Simulation summary

| compound | symmetry | case | functional | remark | result | measured |
|---|---|---|---|---|---|---|
| monoclinic SrMg2Al2N4 | Cm, monoclinic | - | r2SCAN | - | electron Frohlich coupling 1.17; electron polaron binding 73 meV; electron polaron mass 0.38 m_e; hole Frohlich coupling 2.40; hole polaron binding 152 meV; hole polaron mass 2.0 m_e | - |
| zinc-blende SiGe | F-43m | +1.2% uniaxial strain along [001] | r2SCAN | without LO-TO splitting | top optical phonon 413 cm-1 | Si0.5Ge0.5 (diamond-type random alloy, Fd-3m): highest zone-centre phonon = 490 cm⁻¹ (film, 300 K, Raman scattering) |
| tetragonal Ni3Rh4Si | I4/mmm, tetragonal | - | r2SCAN | - | mean Bader charge (Ni) 0.26 e; mean Bader charge (Rh) -0.41 e; mean Bader charge (Si) 0.86 e | - |
| VW2Mo | Immm | - | r2SCAN | - | shear modulus 125 GPa; Young's modulus 326 GPa; Poisson ratio 0.30; density 14.1 g/cm³; hydrostatic bulk modulus 278 GPa; universal anisotropy index 0.18 | - |
| orthorhombic HoAsS | Pnma, orthorhombic | - | r2SCAN | - | volume 20.4 Å³/atom | - |
| Al6As5Sb | P3m1 | - | GFN1-xTB (tight binding) | without LO-TO splitting | top optical phonon 411 cm-1 | - |
| amorphous 62.4TiO2-17.6Ga2O3-20SiO2 (mol%) | - | - | r²SCAN+rVV10 | a learned potential made the glass; this method failed its lab check; its conductivities tend to be low | Allen-Feldman thermal conductivity (100 K) 0.459 W/(m K); Allen-Feldman thermal conductivity (150 K) 0.645 W/(m K); Allen-Feldman thermal conductivity (200 K) 0.778 W/(m K); Allen-Feldman thermal conductivity (250 K) 0.874 W/(m K); Allen-Feldman thermal conductivity (400 K) 1.04 W/(m K); Allen-Feldman thermal conductivity (500 K) 1.09 W/(m K) | - |
| monoclinic Cs3NaAu2AsP | Pm, monoclinic | - | PET-MAD-S 1.6 (machine-learned potential) | - | bulk modulus 16 GPa | - |
| AlP(110) [F-43m]/LaAlO3(110) [Pm-3m] | - | - | r²SCAN+rVV10 | - | work of separation 2.09 J/m²; shortest distance across 1.82 Å; interface dipole 2.00 eV | - |
| tetragonal Sn4CdS4Te | I4/m, tetragonal | keeping the Pb4CdS4Te lattice | HSE06 | - | calculated band gap 0.78 eV | - |
| largely disordered Pb3Ti on a-ZrO2 | - | - | r²SCAN with HSE06 band edges | a learned potential made the glass; doubtful | hole barrier 4.06 eV | - |
| orthorhombic Ca2MgPtAl3Ge2 | Amm2, orthorhombic | - | r2SCAN | - | mean interband ε2 from 800 to 2500 nm 13 | - |
| orthorhombic Hf2SnF11 | Ibam, orthorhombic | - | r2SCAN | - | electrons per atom (filled shells, Hf 5d) 1.4; band centre from the valence band top (filled shells, Hf 5d) -6.42 eV; electrons per atom (filled shells, Sn 5s) 1.2; band centre from the valence band top (filled shells, Sn 5s) -4.77 eV; electrons per atom (filled shells, Sn 5p) 0.7; band centre from the valence band top (filled shells, Sn 5p) -6.74 eV | - |
| orthorhombic YNiGe2 | Amm2, orthorhombic | - | LAK | - | density of states within about 0.2 eV of the Fermi level 0.464 states/eV per atom; mean Fermi velocity 3.780 10⁵ m/s | - |
| tetragonal Cu4NiS4 | I-42m, tetragonal | - | r2SCAN | metallic, and in good metals electrons carry most of the heat | bulk over shear modulus 2.80; longitudinal sound speed 5.04 km/s; transverse sound speed 2.48 km/s; mean sound speed 2.78 km/s; Debye temperature 327 K; minimum lattice thermal conductivity 0.87 W/(m K) | - |
| rhombohedral La3SnO6 | R-3, rhombohedral | mobile holes (h⁺) | HSE06+SOC | The holes are so heavy that they may hop rather than move in bands, which the calculation assumes | Seebeck coefficient at 900 K (doping 1e+18 per cm³) 750 μV/K; Seebeck coefficient at 900 K (doping 1e+19 per cm³) 551 μV/K; Seebeck coefficient at 900 K (doping 1e+20 per cm³) 351 μV/K; Seebeck coefficient at 900 K (doping 1e+21 per cm³) 139 μV/K | - |